Simulation summary

According to PBEsol, Heusler TiPd2Al (No. 225) has a mean linear thermal expansion coefficient at 300 K of 12.12 10⁻⁶/K, a mean Grüneisen parameter at 300 K of 2.362, a heat capacity at constant pressure at 300 K of 98.44 J/(mol K) and an entropy at 298.15 K of 148.72 J/(mol K).
According to r2SCAN, quasi-harmonic to first order, at constant pressure, half-Heusler TaFeSb has a heat capacity at constant pressure at 300 K by r2SCAN of 69.6 J/(mol K).
At the PBEsol level, w-boron nitride (BN) (No. 186) shows a mean linear thermal expansion coefficient at 300 K of 1.588 10⁻⁶/K, a mean Grüneisen parameter at 300 K of 0.799, a heat capacity at constant pressure at 300 K of 16.404 J/(mol K) and an entropy at 298.15 K of 6.770 J/(mol K). Measurements on it find a linear thermal expansion coefficient of 2.7 10⁻⁶/K (wurtzite, 296 K) and a heat capacity of 16.63 J/(mol K) (wurtzite, 298 K). Measurements on BN (hexagonal, P63/mmc) find a standard entropy of 14.8 J/(mol K) (298 K).
According to PET-OMAD-S (machine-learned potential), LiPtGa2 (Fm-3m) has a lowest optical phonon at the zone centre (negative if imaginary) of 137.7 cm⁻¹, a mean linear thermal expansion coefficient at 300 K of 15.91 10⁻⁶/K, a mean Grüneisen parameter at 300 K of 1.951, a heat capacity at constant pressure at 300 K of 94.76 J/(mol K) and an entropy at 298.15 K of 136.76 J/(mol K).
According to PET-MAD, anharmonic (SCPH), at 300 K, on a structure that the potential relaxed and DFT didn't, chalcopyrite BeSnAs2 (I-42d) (temperature: 300) has a volume at 300 K by SCPH in a learned potential of 22.45 Å³ per atom and a vibrational entropy at 300 K by SCPH in a learned potential of 115.2 J/(mol K).
At the r2SCAN, harmonic, at constant volume level, W2Te3O15 (No. 15) shows a harmonic heat capacity at 298 K by r2SCAN of 360 J/(mol K).
At the self-consistent phonons (a learned potential corrected by r2SCAN+rVV10, on DFT's structure as the potential relaxed it when warm) level, BiSBr (Pnma) (temperature: 300) shows a lowest static frequency in the superlattice at 300 K by SCPH in a potential corrected to r2SCAN of 16 cm⁻¹, a static frequency of the softest mode that doubles the cell at 300 K by SCPH in a potential corrected to r2SCAN of 16 cm⁻¹, a static frequency of the lowest optical mode at Γ at 300 K by SCPH in a potential corrected to r2SCAN of 23 cm⁻¹, an anharmonicity σ at 300 K by SCPH in a potential corrected to r2SCAN of 0.29, a vibrational free energy at 300 K by SCPH in a potential corrected to r2SCAN of -50.1 meV per atom and a vibrational entropy at 300 K by SCPH in a potential corrected to r2SCAN of 126.3 J/(mol K). Measurements on it find a standard entropy of 133.9 J/(mol K) (298 K, from decomposition pressure functions).
According to PBEsol, rock-salt PbSe (Fm-3m) (at 8 GPa) has a heat capacity at constant pressure at 300 K of 49.20 J/(mol K) and an entropy at 298.15 K of 90.80 J/(mol K). Measurements on PbSe (Fm-3m) at ambient pressure find a standard entropy of 102.5 J/(mol K) (298 K). Measurements on PbSe (cubic, Fm-3m) at ambient pressure find a heat capacity of 50.2 J/(mol K) (298 K).
According to PBEsol, quasi-harmonic to first order, at constant pressure, marcasite-type ruthenium diphosphide (RuP2) (No. 58) has a heat capacity at constant pressure at 300 K by PBEsol of 62.4 J/(mol K).
According to r2SCAN, harmonic, AgScS2 (Fd-3m) has a ratio of the lowest phonon gap's upper edge to its lower (1 if there is no gap) by r2SCAN of 1.08, a zero-point energy by r2SCAN of 31.1 meV per atom and a vibrational entropy at 298 K by r2SCAN of 147.6 J/(mol K).
At the PBEsol level, LiIr (No. 187) shows an entropy at 298.15 K of 54.28 J/(mol K).
At the PET-OMAD-S (machine-learned potential) level, Zn3CdTe4 (P-43m) shows a mean linear thermal expansion coefficient at 300 K of 8.220 10⁻⁶/K, a mean Grüneisen parameter at 300 K of 0.853, a heat capacity at constant pressure at 300 K of 194.16 J/(mol K) and an entropy at 298.15 K of 338.64 J/(mol K).
At the PBEsol, harmonic, at constant volume level, TaCO4 (No. 65) shows a harmonic heat capacity at 298 K by PBEsol of 99.6 J/(mol K).
At the PBEsol level, β-LiPb shows a mean linear thermal expansion coefficient at 300 K of 26.55 10⁻⁶/K, a mean Grüneisen parameter at 300 K of 1.593, a heat capacity at constant pressure at 300 K of 49.14 J/(mol K) and an entropy at 298.15 K of 82.74 J/(mol K).
According to PBEsol, half-Heusler MgCuSb (No. 216) has a lowest optical phonon at the zone centre (negative if imaginary) of 165.5 cm⁻¹, a mean linear thermal expansion coefficient at 300 K of 15.74 10⁻⁶/K, a mean Grüneisen parameter at 300 K of 1.752, a heat capacity at constant pressure at 300 K of 72.96 J/(mol K) and an entropy at 298.15 K of 103.02 J/(mol K).
According to PBEsol, harmonic, at constant volume, CaTh3As4 (No. 221) (element: Th) has a harmonic heat capacity at 298 K by PBEsol of 191.2 J/(mol K).
According to a learned potential, harmonic, on a structure that the potential relaxed and DFT didn't, beryllium sulfate (BeSO4) (No. 7) has a ratio of the lowest phonon gap's upper edge to its lower (1 if there is no gap) by a learned potential of 1.19, a zero-point energy by a learned potential of 113.7 meV per atom and a vibrational entropy at 298 K by a learned potential of 75.6 J/(mol K). When BeSO4 (α, tetragonal, I-4) is measured, the standard entropy is 77.9 J/(mol K) (298 K).
At the a learned potential, harmonic, at constant volume, on a structure that the potential relaxed and DFT didn't level, Li4PbO4 (P-43m) shows a harmonic heat capacity at 298 K by a learned potential of 161.1 J/(mol K).
At the PET-OMAD-S (machine-learned potential) level, CaPbTe2 (No. 123) shows a mean linear thermal expansion coefficient at 300 K of 16.98 10⁻⁶/K, a mean Grüneisen parameter at 300 K of 1.647, a heat capacity at constant pressure at 300 K of 100.32 J/(mol K) and an entropy at 298.15 K of 193.80 J/(mol K).
At the PBEsol, harmonic level, CsHoZnTe3 (No. 63) shows a vibrational entropy at 298 K by PBEsol of 292.2 J/(mol K), a lowest phonon among the waves that double the cell (negative if imaginary) by PBEsol of 10 cm⁻¹, a highest phonon at Γ without the LO shift by PBEsol of 186 cm⁻¹, a mean phonon frequency by PBEsol of 93 cm⁻¹, a zero-point energy by PBEsol of 17.3 meV per atom and a ratio of the lowest phonon gap's upper edge to its lower (1 if there is no gap) by PBEsol of 1.
At the r2SCAN+rVV10, harmonic level, TlICl (No. 139) shows a ratio of the lowest phonon gap's upper edge to its lower (1 if there is no gap) by r2SCAN of 1, a zero-point energy by r2SCAN of 14.5 meV per atom and a vibrational entropy at 298 K by r2SCAN of 163.5 J/(mol K).
At the PBEsol, harmonic level, KLu2F7 (No. 65) shows a ratio of the lowest phonon gap's upper edge to its lower (1 if there is no gap) by PBEsol of 1, a zero-point energy by PBEsol of 43.5 meV per atom, a vibrational entropy at 298 K by PBEsol of 277 J/(mol K) and a harmonic heat capacity at 298 K by PBEsol of 220 J/(mol K).
At the PBEsol, harmonic level, Ca2YN2 (No. 164) shows a ratio of the lowest phonon gap's upper edge to its lower (1 if there is no gap) by PBEsol of 1, a zero-point energy by PBEsol of 49.0 meV per atom, a vibrational entropy at 298 K by PBEsol of 117.5 J/(mol K) and a harmonic heat capacity at 298 K by PBEsol of 107.5 J/(mol K).
At the PBEsol level, TaNbC2 (R-3m) shows a lowest optical phonon at the zone centre (negative if imaginary) of 107.4 cm⁻¹, a mean linear thermal expansion coefficient at 300 K of 5.346 10⁻⁶/K, a thermal expansion coefficient across the c axis at 300 K of 5.423 10⁻⁶/K, a thermal expansion coefficient along the c axis at 300 K of 5.190 10⁻⁶/K, a mean Grüneisen parameter at 300 K of 1.900 and a heat capacity at constant pressure at 300 K of 74.92 J/(mol K).
At the PBEsol level, La2PTe (P4/mmm) shows a mean linear thermal expansion coefficient at 300 K of 11.04 10⁻⁶/K, a mean Grüneisen parameter at 300 K of 1.734, a heat capacity at constant pressure at 300 K of 98.88 J/(mol K) and an entropy at 298.15 K of 157.20 J/(mol K).
At the PBEsol, harmonic, at constant volume level, MoCuBeB2 (I-4m2) shows a harmonic heat capacity at 298 K by PBEsol of 90.0 J/(mol K).
According to PET-OMAD-S (machine-learned potential), InScN2 (No. 156) has a lowest optical phonon at the zone centre (negative if imaginary) of 115.3 cm⁻¹, a mean linear thermal expansion coefficient at 300 K of 2.878 10⁻⁶/K, a mean Grüneisen parameter at 300 K of 0.555, a heat capacity at constant pressure at 300 K of 76.80 J/(mol K) and an entropy at 298.15 K of 80.92 J/(mol K).
At the PBEsol, harmonic, at constant volume level, ScAu4 (No. 87) (element: Au) shows a harmonic heat capacity at 298 K by PBEsol of 120.5 J/(mol K).
According to PBEsol, quasi-harmonic to first order, at constant pressure, with the electrons' part, if any, VP2 (C2/m) has a heat capacity at constant pressure at 300 K by PBEsol of 63.0 J/(mol K).
According to PBEsol+DMFT at 600 K, paramagnetic, layered perovskite Sr2MoO4 (No. 139) (double counting: following, kelvin: 600) has a paramagnet's gap by DMFT of 0.0 eV, a mass enhancement by DMFT of 2.2, an electronic heat capacity coefficient γ by DMFT, per formula unit of 15.1 mJ/(mol K²), a paramagnet's largest lasting local moment along one axis by DMFT of 1.0 μB and a largest instantaneous local moment along one axis by DMFT of 1.89 μB. In experiments on Sr2MoO4 (I4/mmm), the band gap is 0 eV (a metal, no gap) and the Sommerfeld coefficient is 11.97 mJ/(mol K²) (below 10 K, by heat-pulse calorimetry, on a polycrystal).
According to PBEsol, half-Heusler MgNiBi (No. 216) has a lowest optical phonon at the zone centre (negative if imaginary) of 157.0 cm⁻¹, a mean linear thermal expansion coefficient at 300 K of 15.07 10⁻⁶/K, a mean Grüneisen parameter at 300 K of 1.689, a heat capacity at constant pressure at 300 K of 73.68 J/(mol K) and an entropy at 298.15 K of 108.27 J/(mol K).
According to PBEsol, delafossite copper gallium oxide (CuGaO2) has an entropy at 298.15 K of 83.20 J/(mol K). In the lab, CuGaO2 (R-3m) shows a standard entropy of 83.3 J/(mol K) (298 K).